Simulation summary

Compound & Space group & System & expt. & Method & Result \\
\hline
As1 O12 Pu3 Rb2 & P1 & - & - & DFT-r2SCAN & N$_v$ at 300 K 1.2e+20 per cm³; energy separation to the next valence band of the same spin 0.17 eV; energy spacing ΔE between the α- and β-spin valence-band tops 0.54 eV \\
YVS4 & P-1 & at 1 GPa & - & BEEF-vdW & average volume per atom 25 Å3/atom \\
orthorhombic WP & - & - & Debye temperature = 472 K (single crystal, calorimetric, low-temperature specific heat) & CHGNet 0.3.0 (machine-learned potential) & Voigt–Reuss–Hill shear modulus 26.50 GPa; Hill Young's modulus E$_H$ 75.29 GPa; Poisson's ratio (Hill) 0.421; longitudinal sound velocity v$_l$ (polycrystalline) 3.995 km s⁻¹; S-wave velocity of the polycrystalline material 1.477 km s⁻¹; θ$_D$ from elastic constants 203.8 K \\
Sr3Ca4Sn3N2 & Cmmm & - & - & DFT-r2SCAN & plasma energy ħω_p 1.33 eV; rms electron group velocity at E$_F$ 3.63 ×10⁵ m/s; product of resistivity and mean free path 117 ×10⁻¹⁶ Ω m²; smallest principal plasma frequency 0.78 eV; maximum plasma energy ħω_p 1.68 eV; ρλ along the most favorable axis 75.8 ×10⁻¹⁶ Ω m² \\